Simulation summary

crystal & symmetry & system & method & remark & result & measured \\
\hline
padmaite (BiPdSe) & - & - & PBEsol & - & heat of formation -0.4 eV atom⁻¹ & - \\
LuGaO$_3$ & P6$_3$/mmc & n-type conduction & HSE06 with spin–orbit coupling & - & thermopower S with 1e+18 carriers/cm³ at 600 K -445 μV/K; thermopower S with 1e+19 carriers/cm³ at 600 K -252 μV/K; thermopower S with 1e+20 carriers/cm³ at 600 K -96 μV/K & - \\
BaY2F8 & C2/m & - & r2SCAN0 & - & calculated band gap 10.8 eV & - \\
Na2Cu(C5O5)2·6H2O & P-1 & - & r2SCAN+rVV10 & - & bulk-to-shear modulus ratio 2.52; longitudinal acoustic velocity 4.76 km s⁻¹; transverse acoustic velocity 2.43 km s⁻¹; average elastic wave velocity v$_m$ 2.72 km s⁻¹; Debye temp. 379 K; minimum lattice thermal conductivity κ$_{min}$ 1.2 W/mK & - \\
CsAg$_3$Ca$_4$F$_{12}$ & Im$\bar{3}$ & - & HSE06 & - & calculated lowest direct bandgap 4.53 eV; calculated band gap with SOC 4.42 eV & - \\
Sn$_7$GeAs$_8$Se$_8$ & P2 & under 1 GPa & DD-r2SCANH & - & calculated band gap 1.9 eV & - \\
NbS & Pnma & - & r2SCAN & - & electron occupation of the 4d subshell per niobium atom 4.3; Nb 4d-band center vs. E$_F$ (occupied states) -3.39 eV; electron occupation of the 3p subshell per sulfur atom 4.4; S 3p-band center vs. E$_F$ (occupied states) -5.95 eV & - \\
GaVO$_4$ & P4$_2$/mmc & - & r2SCAN & - & heat of formation -2.3 eV atom⁻¹ & - \\
ZnAlON & Pca2$_1$ & - & r2SCAN & - & rms displacement of Zn along the a axis at 298 K 0.089 Å; u$_{rms}$(Zn) along b at 298 K 0.098 Å; square root of the c-axis mean-square displacement (MSD) of Zn at 298 K 0.085 Å; rms displacement of Al along the a axis at 298 K 0.064 Å; u$_{rms}$(Al) along b at 298 K 0.069 Å; square root of the c-axis mean-square displacement (MSD) of Al at 298 K 0.063 Å & - \\
SrV3O7 & Pnma & at 300 K & r2SCAN+U & - & median group velocity of heat-carrying phonons along the direction of highest thermal conductivity 2.4 km s⁻¹; median τ of heat-carrying phonons along the κ$_{max}$ direction 5.7 ps & - \\
CsInS$_2$ & C2/c & - & r2SCAN & - & calculated band gap 2.8 eV & - \\
VO2F & Pnma & holes & HSE06 with spin–orbit coupling & - & peak thermoelectric power factor per relaxation time at 300 K 19 ×10¹⁰ W/(m K² s); peak thermoelectric power factor per relaxation time at 600 K 36 ×10¹⁰ W/(m K² s); peak thermoelectric power factor per relaxation time at 900 K 47 ×10¹⁰ W/(m K² s) & - \\
ZnTe(100) on a cubic CuI(100) substrate, fit 2 & - & - & r2SCAN+rVV10 with dielectric-dependent hybrid r2SCAN band edges & not checked against measurements & band offset VBM(ZnTe) − VBM(CuI) -0.35 eV; band offset CBM(ZnTe) − CBM(CuI) -0.98 eV & - \\
V$_6$WFe$_5$ & Immm & - & r2SCAN & - & average V Bader charge 0.78 e; average W Bader charge -1.06 e; average Fe Bader charge -0.73 e & - \\
Hf4CoNiAs2 & Pm & - & r2SCAN & - & electron occupation of the 4s subshell per arsenic atom 1.5; As 4s-band center vs. E$_F$ (occupied states) -12.35 eV; electron occupation of the 4p subshell per arsenic atom 3.8; As 4p-band center vs. E$_F$ (occupied states) -4.46 eV & - \\
YCoF$_5$ & C2/c & - & r2SCAN+U shifted to the HSE06 gap & - & n$_b$(589 nm) 1.47; n$_c$(589 nm) 1.47; index of refraction for 589 nm light polarized perpendicular to the bc-plane 1.50 & - \\
cotunnite-type PbF$_2$ & - & - & r2SCAN & - & highest infrared-active longitudinal optical mode frequency 370 cm⁻¹ & PbF2 (fluorite, Fm-3m): zone-centre LO phonon 337 cm⁻¹ (single crystal, 295 K) \\
Zr$_6$AgAs$_2$ & P$\bar{6}$2m & - & r2SCAN & - & silver electric field gradient (V$_{zz}$) 6.30 ×10²¹ V/m²; Ag quadrupolar asymmetry parameter η$_Q$ 0.00; arsenic electric field gradient (V$_{zz}$) 1.74 ×10²¹ V/m²; As quadrupolar asymmetry parameter η$_Q$ 0.00; magnitude of the As quadrupole coupling constant 13.1 MHz; max. NQR freq. (As) 6.54 MHz & - \\
CuZn2AlTe4 & I-4 & temperature: 300 & r2SCAN+rVV10 & - & max. principal κ$_L$ (300 K, BTE, r2SCAN) 12.79 W/mK; isotopically pure average lattice thermal conductivity at 300 K (r2SCAN, BTE) 12.90 W/mK; Γ$_{4ph}$/Γ$_{total}$ of heat-carrying phonons at 300 K (r2SCAN, BTE) 16.3 %; κ-weighted median phonon MFP (r2SCAN, BTE, 300 K) 250.4 nm; aa component of the lattice thermal conductivity tensor at 300 K (BTE with r2SCAN force constants) 12.79 W/mK; r2SCAN lattice thermal conductivity κ$_L$ in the b direction at 300 K from the phonon Boltzmann equation 12.79 W/mK & - \\
HfMg$_5$ & P2/m & - & r2SCAN & - & crystal density 3.790 g/cm^3; average nearest-neighbor distance 3.046 Å; average distance between Hf and its 12 nearest neighbours 3.140 Å & - \\
NaSr$_2$LaS$_4$ & P2/m & - & PET-OMAD-S (machine-learned potential) & - & incompressibility 52 GPa & - \\
Y$_2$MgRhO$_6$ & P2$_1$/c & - & PBEsol+U & without LO-TO splitting & ω$_{max}$(Γ) 654 cm⁻¹ & - \\
α-Bi$_5$O$_7$I & - & - & r2SCAN & - & average volume per atom 20 Å³ per atom & volume 19.24 Å³/atom (diffraction) \\
Tl$_2$Cu$_2$TiTe$_4$ & C222 & - & HSE06 & - & calculated lowest direct bandgap 1.42 eV; calculated band gap with SOC 0.90 eV; calculated direct band gap with SOC 1.35 eV & - \\